Simulation summary

When Ru₂Sr₅N₇ (#2) is calculated with r2SCAN, the stiffness matrix element C24 is 3.8 GPa, the stiffness matrix element C25 is -8.3 GPa, the stiffness matrix element C26 is -8.3 GPa, the stiffness matrix element C34 is -6.5 GPa, the stiffness matrix element C35 is -7.5 GPa and the stiffness matrix element C36 is -4.6 GPa.
When MnRh5Ga4 (P4/mmm) is calculated with r2SCAN (remark: metallic, and in good metals electrons carry most of the heat), the Pugh's ductility index (B/G) is 2.26, the longitudinal speed of sound is 5.59 km s⁻¹, the transverse sound velocity is 2.95 km s⁻¹, the average sound velocity is 3.30 km s⁻¹, the ΘD is 411 K and the minimum lattice thermal conductivity is 1.1 W m-1 K-1.
When the niobium pentoxide (100)/cadmium diarsenide (100) heterojunction, coincidence cell 2 is calculated with r²SCAN+rVV10 with HSE06 band edges, the valence band offset Ev(film) − Ev(substrate) is -3.79 eV and the conduction band offset Ec(film) − Ec(substrate) is -0.595 eV.
We ran r²SCAN+rVV10 on a self-trapped hole (STH) in ordered Mg₀.₇₅Cd₀.₂₅Te (#215) (remark: no self-trapped carrier was found) and found that its polaron self-trapping energy is 0.00 eV.
When AgCuY (#12) is calculated with r2SCAN, the R(450 nm) is 45 %, the R(550 nm) is 54 %, the R(633 nm) is 59 % and the R(650 nm) is 60 %.
We ran r2SCAN on Sc₂Zn₂O₅ (#14) and found that its heat of formation is -2.83 eV atom⁻¹.
As measured, undoped CaSnO3 (R-3) has a band gap of 4.4 eV (powder, optical absorption). When Ti substituting for Ca in CaSnO3 (R-3) (1 in 8) is calculated with DSH, the calculated maximum gap around the Fermi energy is 4.152 eV, the calculated energy separation between the highest filled and lowest empty states is 2.029 eV, the cell spin magnetic moment is 2 Bohr magnetons and the highest spin magnetic moment among all atomic sites is 1.537 Bohr magnetons.
When Al₅Cu₅SiO₁₂ (#6) is calculated with r²SCAN+U+rVV10, the average volume per atom is 9.8 A^3/atom.
We ran LDA on Mg2Ga (Pnma) and found that its D(E) averaged from about 0.4 eV below to about 0.4 eV above EF is 0.322 states/eV per atom.
We ran r²SCAN+SOC on electrons in Ca2SnO4 (Cmce) and found that its maximum power factor per unit relaxation time (PF/τ) at 300 K is 2.8 ×10¹⁰ W/(m K² s), its maximum power factor per unit relaxation time (PF/τ) at 600 K is 7.6 ×10¹⁰ W/(m K² s) and its maximum power factor per unit relaxation time (PF/τ) at 900 K is 14 ×10¹⁰ W/(m K² s).
We ran PET-OMat-S (machine-learned potential) on Al₆CoFe₅ (#65) and found that its G_VRH is 85.25 GPa, its VRH Young's modulus is 218.7 GPa, its Hill-averaged Poisson ratio is 0.283, its speed of sound (longitudinal, polycrystalline) is 6.936 km s⁻¹, its transverse sound velocity vt of the polycrystalline aggregate is 3.819 km s⁻¹ and its ΘD (elastic) is 556.0 K.
We ran r²SCAN+U on MoSnKF₆ (#143) and found that its electric field gradient (EFG) Vzz at potassium nuclei is -0.55 ×10²¹ V/m², its asymmetry parameter of the electric field gradient at K is 0.00, its magnitude of CQ(K) is 0.806 MHz, its highest nuclear quadrupole resonance frequency of potassium is 0.403 MHz, its electric field gradient (EFG) Vzz at tin nuclei is -13.0 ×10²¹ V/m² and its asymmetry parameter of the electric field gradient at Sn is 0.00.
When HgNaCsSe₂ (#67) is calculated with r²SCAN+rVV10, the energy above hull (E_hull) is 0.0 meV per atom, the cohesive energy per atom is 2.61 eV atom⁻¹, the mass density is 5.27 g cm⁻³ and the heat of formation with spin-orbit effects included is -1.011 eV atom⁻¹.
When Dy(SeO3)Cl (Pnma) (at 600 K) is calculated with r2SCAN, the phonon frequency below which 50% of the heat is carried for a grain size of 100 nm is 46 cm-1 and the phonon frequency below which 90% of the heat is carried for a grain size of 100 nm is 208 cm-1.
We ran r2SCAN on Cu₂Sc (#191) and found that its average volume per atom is 15.5 A^3/atom.
When Cd₂SbAt (#122) is calculated with r²SCAN+rVV10 shifted to the HSE06 gap, the ordinary refractive index at 589 nm is 3.21 and the RI at 589 nm (along c) is 3.47.
We ran r²SCAN+rVV10 on GaAuBr₅ (#15) and found that its average Au Bader charge is 0.46 e, its average Ga Bader charge is 1.39 e and its average Br Bader charge is -0.37 e.
When Ga₂ZnAu₄Ca (#166) is calculated with r2SCAN (remark: metallic, and in good metals electrons carry most of the heat), the Pugh's ductility index (B/G) is 5.36, the longitudinal speed of sound is 2.94 km s⁻¹, the transverse sound velocity is 1.13 km s⁻¹, the average sound velocity is 1.29 km s⁻¹, the ΘD is 144 K and the minimum lattice thermal conductivity is 0.41 W m-1 K-1.
When NiCeGe (#194) is calculated with r2SCAN, the magnitude of CQ(Ge) is 10.0 MHz and the highest nuclear quadrupole resonance frequency of germanium is 1.67 MHz.
When ordered Ba₀.₅Ca₀.₅LaTe₂ (#10) is calculated with r²SCAN+rVV10, the interband part of Im ε(ω) at a photon energy of 3 eV is 2.9 and the interband part of Im ε(ω) at a photon energy of 5 eV is 7.9.
We ran r2SCAN on Rh₆Cr₅Sb (#12) and found that its Fermi-level density of states is 0.73 per eV per atom.
We ran PET-OMat-S (machine-learned potential) on KLaS2 (R-3m) (-3% uniaxial strain along [1-100]) and found that its strain energy Es is 5.372 meV per atom and its axial stress under uniaxial loading (tensile positive) is -1.906 GPa.
When VF3·2H2O (P21/c) is calculated with r²SCAN+U+rVV10, the θCW is -13 K.
We ran HSE06 on a complex of a missing O atom and an Al dopant on a La site (VO–AlLa) in hexagonal La₂O₃ (#164) and found that its E(-/2-) - E_VBM is 4.93 eV and its E_CBM - E(-/2-) is 0.38 eV.